Computed values

C$_8$H$_{11}$NO$_2$S (space group P-1, triclinic) / HSE06 / computed least direct gap 5.15 eV / computed band gap with spin-orbit coupling 5.04 eV
tetragonal Cu$_3$AsS$_4$ / HSE06 / computed least direct gap 0.87 eV / computed band gap with spin-orbit coupling 0.72 eV / computed least direct gap with spin-orbit coupling 0.86 eV; vs measured: band gap 1.2 eV
Sr2MnAs2 (space group Cmc21) / HSE06 / computed least direct gap 1.88 eV
IrZn$_2$K$_3$O$_6$ (space group C2/m, monoclinic) / HSE06 / computed least direct gap 1.06 eV